compound; symmetry; functional; K0 [GPa]; experiment
monoclinic ordered GeTe0.5Se0.5; Pm; r2SCAN meta-GGA; 32; GeTe0.5Se0.5 (alloy, R3m): bulk modulus 43 GPa (synchrotron powder XRD in a diamond anvil cell)
monoclinic F10 Ni3 Sr2; C2/m; r2SCAN+U; 85; -